r2SCAN+U gives InV3O8 [P1] an electron density of states mass of 6.2 m_e, an effective density of conduction states at 300 K of 3.9e+20 per cm³, a distance to the next conduction band of its spin of 0.08 eV, a distance to the conduction bottom of the other spin of 0.21 eV, a hole mass of 3.3 m_e and a hole density of states mass of 2.5 m_e.
r2SCAN+rVV10 predicts that Sr3Cu2Cd2Sb4 [P-3m1] has an electron density of states mass of 1.9 m_e, an effective density of conduction states at 300 K of 6.7e+19 per cm³, a distance to the next conduction band of 0.08 eV, a hole mass of 0.21 m_e, a hole density of states mass of 0.41 m_e and an effective density of valence states at 300 K of 6.6e+18 per cm³.
r2SCAN+rVV10 gives MoS2 [P63/mmc] an electron density of states mass of 3.4 m_e, an effective density of conduction states at 300 K of 1.6e+20 per cm³, a distance to the next conduction band of 0.00 eV, a hole mass of 1.0 m_e, a hole density of states mass of 1.0 m_e and an effective density of valence states at 300 K of 2.6e+19 per cm³. In the lab, it shows a hole mass of 0.8 m_e (2H, in the basal plane, 20 K, ARPES).
r2SCAN+rVV10 predicts that the copper indium selenide Cu9In11Se20 [I-4] has an electron density of states mass of 2.7 m_e, an effective density of conduction states at 300 K of 1.1e+20 per cm³, a distance to the next conduction band of 0.23 eV, a hole mass of 2.2 m_e, a hole density of states mass of 2.9 m_e and an effective density of valence states at 300 K of 1.2e+20 per cm³.
r2SCAN+rVV10 gives cadmium indium selenide [I-42m] an electron density of states mass of 0.14 m_e, an effective density of conduction states at 300 K of 1.4e+18 per cm³, a distance to the next conduction band of 1.65 eV, a hole mass of 0.76 m_e, a hole density of states mass of 2.0 m_e and an effective density of valence states at 300 K of 6.9e+19 per cm³.
r2SCAN+rVV10 gives C4H14MnN8O6 [P-1] an electron density of states mass of 5.7 m_e, an effective density of conduction states at 300 K of 3.5e+20 per cm³, a distance to the next conduction band of its spin of 2.74 eV, a distance to the conduction bottom of the other spin of 0.02 eV, a hole mass of 5.1 m_e and a hole density of states mass of 8.0 m_e.
DFT (r2SCAN) gives the potassium copper telluride KCu3Te2 [C2/m] an electron density of states mass of 0.19 m_e, an effective density of conduction states at 300 K of 2e+18 per cm³, a distance to the next conduction band of 0.48 eV, a hole mass of 0.44 m_e, a hole density of states mass of 1.8 m_e and an effective density of valence states at 300 K of 6.2e+19 per cm³.
DFT (r2SCAN) gives yttrium dititanate [P2_1] an electron density of states mass of 3.8 m_e, an effective density of conduction states at 300 K of 1.8e+20 per cm³, a distance to the next conduction band of 0.06 eV, a hole mass of 2.8 m_e, a hole density of states mass of 2.8 m_e and an effective density of valence states at 300 K of 1.2e+20 per cm³.